Formula, Space group, System, Method, V/N [Å³/atom], lab value
CaAgVO4, Pnma, -, r²SCAN, 13.8, volume 13.83 Å³/atom (diffraction)
Sr5Li2Cl12, "C2/m, No. 12", -, r2SCAN+rVV10, 26.9, -
Cs5As6I, "P-6m2, No. 187", -, r2SCAN+rVV10, 39.4, -
Pd2Ir, "I4/mmm, No. 139", pressure: 8 GPa, GGA-PBEsol, 13.9, -
RbKSb2S4, C2, -, r2SCAN+SOC, 31.6, -
rock-salt BiLu, "Fm-3m, No. 225", -, WC, 28.9, -
BiPb2Ba3O9, "P-1, No. 2", -, r²SCAN, 16.0, -
Ta2O5, "Pbam, No. 55", -, r²SCAN, 17.3, Ta2O5 (Pmmm): volume 12.73 Å³/atom (diffraction)